Formula, Symmetry, System, measured, Method, Remark, Result
NaCl-type potassium hydride (KH), -, -, "linear thermal expansion coefficient = 36 10⁻⁶/K (300 to 673 K), heat capacity = 37.91 J/(mol K)", DFT-PBE, doubtful, mean linear thermal expansion coefficient at 300 K 39.78 10⁻⁶/K; mean Grüneisen parameter at 300 K 1.204; heat capacity at constant pressure at 300 K 39.98 J/(mol K); entropy at 298.15 K 51.70 J/(mol K)
KLi4Br5, P21, -, -, "a learned potential, harmonic, on a structure that the potential relaxed and DFT didn't", -, ratio of the lowest phonon gap's upper edge to its lower (1 if there is no gap) by a learned potential 1.06; zero-point energy by a learned potential 32.4 meV per atom; vibrational entropy at 298 K by a learned potential 384 J/(mol K)
AlNi, "R3̄m, rhombohedral", -, "AlNi (B2 (CsCl type), Pm-3m): linear thermal expansion coefficient = 15.1 10⁻⁶/K; AlNi (Pm-3m): linear thermal expansion coefficient = 14.5 10⁻⁶/K (mean up to 600 C), heat capacity = 45.9 J/(mol K) (300 K)", PET-OMAD-S (machine-learned potential), -, lowest optical phonon at the zone centre (negative if imaginary) 189.9 cm⁻¹; mean linear thermal expansion coefficient at 300 K 13.57 10⁻⁶/K; thermal expansion coefficient across the c axis at 300 K 16.10 10⁻⁶/K; thermal expansion coefficient along the c axis at 300 K 8.514 10⁻⁶/K; mean Grüneisen parameter at 300 K 1.819; heat capacity at constant pressure at 300 K 45.76 J/(mol K)
ScPdSn, "P6̄2c, hexagonal", element: Sn, -, "r2SCAN, harmonic", -, ratio of the lowest phonon gap's upper edge to its lower (1 if there is no gap) by r2SCAN 1; zero-point energy by r2SCAN 26.5 meV per atom; vibrational entropy at 298 K by r2SCAN 110.7 J/(mol K); mean frequency of Sn's vibrations by r2SCAN 127 cm⁻¹; mean force constant of Sn by r2SCAN 130 N/m; root-mean-square displacement of Sn along one axis at 0 K by r2SCAN 0.037 Å
CsCl-type thorium monotelluride (ThTe), -, at: M, -, "r2SCAN, harmonic", -, ratio of the lowest phonon gap's upper edge to its lower (1 if there is no gap) by r2SCAN 1; zero-point energy by r2SCAN 18.3 meV per atom; vibrational entropy at 298 K by r2SCAN 88.8 J/(mol K); lowest phonon at M (negative if imaginary) by r2SCAN 86 cm⁻¹
cuprostibite (dicopper antimonide) (Cu2Sb), -, -, "heat capacity = 76.6 J/(mol K) (298 K), standard entropy = 30.23 cal/(mol K) (298 K)", DFT-PBEsol, -, lowest optical phonon at the zone centre (negative if imaginary) 81.44 cm⁻¹; mean linear thermal expansion coefficient at 300 K 17.52 10⁻⁶/K; mean Grüneisen parameter at 300 K 2.241; heat capacity at constant pressure at 300 K 75.42 J/(mol K); entropy at 298.15 K 118.11 J/(mol K)
AlB2-type yttrium diboride (YB2), -, under 4 GPa, -, PET-OMAD-S (machine-learned potential), -, entropy at 298.15 K 44.55 J/(mol K)
MoGeSi, "P4/nmm, tetragonal", -, -, "PBEsol, harmonic", -, ratio of the lowest phonon gap's upper edge to its lower (1 if there is no gap) by PBEsol 1; zero-point energy by PBEsol 48.0 meV per atom; vibrational entropy at 298 K by PBEsol 70.2 J/(mol K)
δ-Ni₃Sb, -, -, -, "r2SCAN, harmonic", -, ratio of the lowest phonon gap's upper edge to its lower (1 if there is no gap) by r2SCAN 1; zero-point energy by r2SCAN 30.6 meV per atom; vibrational entropy at 298 K by r2SCAN 131.6 J/(mol K)
tungsten digermanide (WGe2), "I4/mmm, tetragonal", -, -, "PBEsol, harmonic", -, "top of the phonon spectrum by PBEsol 270 cm⁻¹; most imaginary phonon (negative, or 0 if there is none) by PBEsol 0 cm⁻¹; lowest optical phonon at Γ (negative if imaginary) by PBEsol 169 cm⁻¹; harmonic heat capacity at 298 K by PBEsol 70.2 J/(mol K); mean frequency of Ge's vibrations by PBEsol 193 cm⁻¹; root-mean-square displacement of Ge along one axis at 298 K by PBEsol 0.061 Å"
CsCl-type CaHg, -, -, -, DFT (LDA), -, mean linear thermal expansion coefficient at 300 K 18.82 10⁻⁶/K; mean Grüneisen parameter at 300 K 1.683; heat capacity at constant pressure at 300 K 50.70 J/(mol K); entropy at 298.15 K 93.66 J/(mol K)
body-centered cubic molybdenum (Mo), -, -, "linear thermal expansion coefficient = 4.9 10⁻⁶/K (bcc), Grüneisen parameter = 1.58, heat capacity = 24.1 J/(mol K), standard entropy = 28.7 J/(mol K) (298.15 K, evaluated compilation)", DFT-PBEsol, -, mean linear thermal expansion coefficient at 300 K 5.010 10⁻⁶/K; mean Grüneisen parameter at 300 K 1.651; heat capacity at constant pressure at 300 K 23.78 J/(mol K); entropy at 298.15 K 28.79 J/(mol K)
cubic aluminium antimonide (AlSb), -, -, "linear thermal expansion coefficient = 4.88 10⁻⁶/K (300 K), Grüneisen parameter = 0.6 (high-temperature value, thermal expansion), heat capacity = 10.92 cal/(mol K) (273.15 K), standard entropy = 63 J/(mol K) (zincblende, 298 K)", DFT-PBEsol, -, mean linear thermal expansion coefficient at 300 K 3.929 10⁻⁶/K; mean Grüneisen parameter at 300 K 0.488; heat capacity at constant pressure at 300 K 45.64 J/(mol K); entropy at 298.15 K 66.52 J/(mol K)
zircon-type lutetium(III) phosphate (LuPO4), "I4₁/amd, tetragonal", -, "heat capacity = 99.72 J/(mol K) (298.15 K, fit to adiabatic and drop calorimetry)", "r2SCAN, quasi-harmonic to first order, at constant pressure, with the electrons' part, if any", -, heat capacity at constant pressure at 300 K by r2SCAN 99.6 J/(mol K)
Li₂AuGa, "F4̄3m, cubic", -, -, PET-OMAD-S (machine-learned potential), -, lowest optical phonon at the zone centre (negative if imaginary) 133.7 cm⁻¹; mean linear thermal expansion coefficient at 300 K 21.74 10⁻⁶/K; mean Grüneisen parameter at 300 K 1.721; heat capacity at constant pressure at 300 K 91.88 J/(mol K); entropy at 298.15 K 123.24 J/(mol K)
Pt₂Cu₃, "P3̄m1, trigonal", -, -, DFT-PBEsol, -, lowest optical phonon at the zone centre (negative if imaginary) 95.69 cm⁻¹; mean linear thermal expansion coefficient at 300 K 8.213 10⁻⁶/K; mean Grüneisen parameter at 300 K 1.523; heat capacity at constant pressure at 300 K 122.55 J/(mol K); entropy at 298.15 K 196.15 J/(mol K)
MgTiS₃, "R3̄, rhombohedral", -, -, DFT-PBEsol, -, lowest optical phonon at the zone centre (negative if imaginary) 94.96 cm⁻¹; mean linear thermal expansion coefficient at 300 K 11.55 10⁻⁶/K; mean Grüneisen parameter at 300 K 1.372; heat capacity at constant pressure at 300 K 113.95 J/(mol K); entropy at 298.15 K 136.90 J/(mol K)
ScSn2TaO6, R3m, -, -, "PBEsol, harmonic, at constant volume", -, harmonic heat capacity at 298 K by PBEsol 204 J/(mol K)
LiCuGa₂Te₄, "I4̄, tetragonal", -, -, DFT-PBEsol, -, mean linear thermal expansion coefficient at 300 K 8.237 10⁻⁶/K; mean Grüneisen parameter at 300 K 0.749; heat capacity at constant pressure at 300 K 189.20 J/(mol K); entropy at 298.15 K 314.00 J/(mol K)
CaMnO₂, "R3̄m, rhombohedral", -, -, "harmonic phonons (r2SCAN+U, with PBE+U's Born charges)", -, "most imaginary phonon (negative, or 0 if there is none) by r2SCAN+U 0 cm⁻¹; top of the phonon spectrum by r2SCAN+U 557 cm⁻¹; mean phonon frequency by r2SCAN+U 283 cm⁻¹; ratio of the lowest phonon gap's upper edge to its lower (1 if there is no gap) by r2SCAN+U 1; zero-point energy by r2SCAN+U 52.6 meV per atom; vibrational entropy at 298 K by r2SCAN+U 86.4 J/(mol K)"
sodium titanium disulfide (NaTiS2), "R3̄m, rhombohedral", -, -, DFT-PBEsol, -, lowest optical phonon at the zone centre (negative if imaginary) 151.8 cm⁻¹; mean linear thermal expansion coefficient at 300 K 16.71 10⁻⁶/K; thermal expansion coefficient across the c axis at 300 K 17.62 10⁻⁶/K; thermal expansion coefficient along the c axis at 300 K 14.88 10⁻⁶/K; mean Grüneisen parameter at 300 K 1.544; heat capacity at constant pressure at 300 K 94.28 J/(mol K)
BaLa₂PtO₅, "P4/mbm, tetragonal", element: Ba, -, "r2SCAN, harmonic", -, ratio of the lowest phonon gap's upper edge to its lower (1 if there is no gap) by r2SCAN 1.27; zero-point energy by r2SCAN 47.5 meV per atom; vibrational entropy at 298 K by r2SCAN 252.9 J/(mol K); mean frequency of Ba's vibrations by r2SCAN 81 cm⁻¹; mean force constant of Ba by r2SCAN 64 N/m; root-mean-square displacement of Ba along one axis at 0 K by r2SCAN 0.041 Å
HfNb3C4, Pm-3m, -, -, PET-OMAD-S (machine-learned potential), -, mean linear thermal expansion coefficient at 300 K 6.521 10⁻⁶/K; mean Grüneisen parameter at 300 K 1.875; heat capacity at constant pressure at 300 K 151.52 J/(mol K); entropy at 298.15 K 153.12 J/(mol K)
ReAlGe, "I4mm, tetragonal", element: Ge, -, "r2SCAN, harmonic, at constant volume", -, harmonic heat capacity at 298 K by r2SCAN 66.9 J/(mol K)